Computed values

Crystal & Symmetry & System & Method & Remark & Result & experiment \\
\hline
Nb3Cs2O5Cl7 & No. 15 & - & r²SCAN+rVV10 & - & elastic shear modulus 18.6 GPa; modulus of elasticity 47.5 GPa; lateral contraction ratio ν 0.28; calculated density 3.64 g/cm³; bulk modulus under hydrostatic loading 28.9 GPa; AU 2.2 & - \\
TiBaSe3 & No. 9 & - & r²SCAN+rVV10 & - & energy above the convex hull 0.0 meV per atom; cohesive energy (E_coh) 4.83 eV per atom; calculated density 5.37 g/cm³ & - \\
YRh4CuGa2 & P4/mmm & - & r²SCAN & - & mean atomic volume 14.7 Å³/atom & - \\
NH4Ni(HCO2)Cl2 & No. 15 & - & r²SCAN+U+rVV10 & - & band-gap shift per unit pressure -27.1 meV/GPa; calculated dE_g/d ln V 0.56 eV; calculated direct-gap volume deformation potential aV 0.44 eV; logarithmic volume derivative of the magnetic moment -0.01; bulk modulus under hydrostatic loading 20.6 GPa & - \\
Mg5CdS6 & C2/m & Li on Mg's site, site 4g at 0 0.33 0, in the growth that favours it most & r²SCAN with HSE06 band edges & further charges may be stable & defect formation energy at the valence band maximum (q = +1) 0.85 eV; defect formation energy at the valence band maximum (q = -1) 1.24 eV & - \\
Cu2Ag2EuSrGe4 & No. 21 & - & r²SCAN & - & density of states within about 0.2 eV of the Fermi energy 0.529 states/eV per atom; near-EF spin polarization 45.02 %; maximum local spin moment 6.807 μB & - \\
Ta2Os5SiB2 & P4/mbm & - & r²SCAN & - & bulk modulus K 345 GPa & - \\
LiBe4H4(BH4)5 & I-4 & (101) surface & r²SCAN & perhaps lowered by a distortion & surface energy 0.24 J m-2 & - \\
BaTe2 & I4/mcm & As on Te's site & DD-RSH-CAM & - & charge-state transition level (1-/0) referenced to the VBM 0.47 eV; charge-state transition level (1-/0) under the CBM 0.86 eV & - \\
VAg2CaO4 & No. 2 & - & r²SCAN+U & - & calculated density 5.38 g/cm³; decomposition energy (negative if stable) 28 meV per atom; Fermi-level density of states 0.03 per eV per atom & - \\
GaRuMnTa (110) surface & No. 216 & 4.3 Å slab & GGA-PBEsol & - & surface energy 2.33 J m-2 & - \\
Al5Ni2Zr & No. 139 & - & r²SCAN & - & mean Bader basin volume V_Bader of Zr 16.4 Å^3; mean Bader basin volume V_Bader of Ni 20.2 Å^3; mean Bader basin volume V_Bader of Al 11.8 Å^3 & - \\
YRh2P & Cmcm & - & r²SCAN & - & mean atomic volume 17.0 Å³/atom & - \\
Eu6AsO12 & R-3 & - & r²SCAN & - & Vzz(As) 1.90 ×10²¹ V/m²; electric field gradient asymmetry η at the arsenic nucleus 0.00; As quadrupolar coupling constant CQ (absolute value) 14.3 MHz; highest As NQR frequency 7.14 MHz & - \\
Np3AgCs2S8 & No. 1 & - & r²SCAN+rVV10 & - & average Bader charge of Cs 0.84 e; average Bader charge of Ag 0.49 e; average Bader charge of Np 2.03 e; average Bader charge of S -1.03 e & - \\
MgSr4Se5 & No. 139 & fixed Sr4MgS5 cell & HSE & - & average nearest-neighbor distance ⟨dNN⟩ 2.851 angstrom; mean bond length between the Se site and its 6 nearest neighbours 2.957 angstrom & - \\
Rb2Zn3Se4O12 & No. 14 & r2SCAN-optimized structure & r²SCANh & - & calculated bandgap 5.41 eV & - \\
Cr2Ni3O8 & No. 20 & - & PBEsol+U & signs depend on the cell's orientation & e14 0.46 C/m2; e25 -0.33 C/m2; e36 0.07 C/m2 & - \\
C6H12N6O9Pb & No. 2 & - & r²SCAN+rVV10 & - & energy above the convex hull 342 meV per atom; cohesive energy (E_coh) 4.37 eV per atom; calculated density 2.63 g/cm³; heat of formation with spin-orbit effects included -0.480 eV per atom & - \\
MoMgO4 & No. 15 & - & r²SCAN+rVV10 shifted to the HSE06 gap & - & long-wavelength refractive index 2.10; ε_inf 4.43; refractive index at 589 nm 2.16; birefringence in the long-wavelength limit 0.228; 589 nm birefringence 0.250; reciprocal dispersive power 25 & MoMgO4 (C2/m): refractive index = 1.83 (powder, at 589 nm, middle principal value, grain immersion in white light) \\
C9H8MnO8 & No. 2 & - & r²SCAN+rVV10 & - & E_f -0.80 eV per atom & - \\
La2ZrO5 & Pnma & - & HSE & - & calculated smallest direct gap 5.66 eV; calculated band gap including spin-orbit coupling 5.58 eV; calculated density 5.69 g/cm³; decomposition energy (negative if stable) 16 meV per atom & - \\
GaCu2Ba & No. 166 & - & r²SCAN with the coupling to phonons & - & γ (r2SCAN) 6.34 mJ/(mol K²) & - \\
I41/amd YSi2(103) on C2/c GdNbO4(010) & - & - & r²SCAN+rVV10 & this method failed a lab check: work of separation & ideal work of separation (W_sep) 0.65 J m-2 & - \\